Calculated properties

KAg$_{2}$FeV$_{2}$O$_{8}$ [P-3] | r2SCAN+U (remark: without LO-TO splitting) | top optical phonon: 934 cm⁻¹
Sr$_{2}$Sb$_{2}$O$_{7}$ [Imma] | HSE06 (remark: without LO-TO splitting) | top optical phonon: 793 cm⁻¹
C$_{7}$H$_{10}$N$_{2}$O$_{2}$ [P-1], 6 GPa | rVV10 (remark: doubtful: the cell isn't fully relaxed; without LO-TO splitting) | top optical phonon: 3193 cm⁻¹
Rb$_{2}$PtH$_{6}$ [Fm-3m] | r2SCAN (remark: without LO-TO splitting) | top optical phonon: 2130 cm⁻¹
Sb$_{4}$AlNAs$_{4}$ [I-4], ε_[110] = +0.5%, uniaxial | PBEsol (remark: without LO-TO splitting) | top optical phonon: 382 cm⁻¹
Ag$_{2}$Ge$_{4}$O$_{9}$ [Pca2$_{1}$] | PBEsol (remark: without LO-TO splitting) | top optical phonon: 838 cm⁻¹
SrMg3Pd2 [P6/mmm] | PBEsol (remark: without LO-TO splitting) | top optical phonon: 361 cm⁻¹
Mo3Ru4Zn [R-3m] | PBEsol (remark: without LO-TO splitting) | top optical phonon: 257 cm⁻¹
9R-BaRuO$_{3}$ | AM05 (remark: without LO-TO splitting) | top optical phonon: 657 cm⁻¹ [experiment: highest zone-centre phonon 625 cm⁻¹ (9-layer polytype, single crystal, 300 K, Raman scattering)]
high-temperature clinoenstatite (MgSiO$_{3}$) [C2/c] | r2SCAN (remark: without LO-TO splitting) | top optical phonon: 1077 cm⁻¹ [experiment: MgSiO3 (R-3): highest zone-centre phonon 802 cm⁻¹ (powder, 293 K, Raman spectroscopy)]
Ti$_{2}$Co [I4/mmm] | EAM (force field) (remark: without LO-TO splitting) | top optical phonon: 272 cm⁻¹
ZrNi2Cd3 [P6/mmm] | HSE06 (remark: without LO-TO splitting) | top optical phonon: 280 cm⁻¹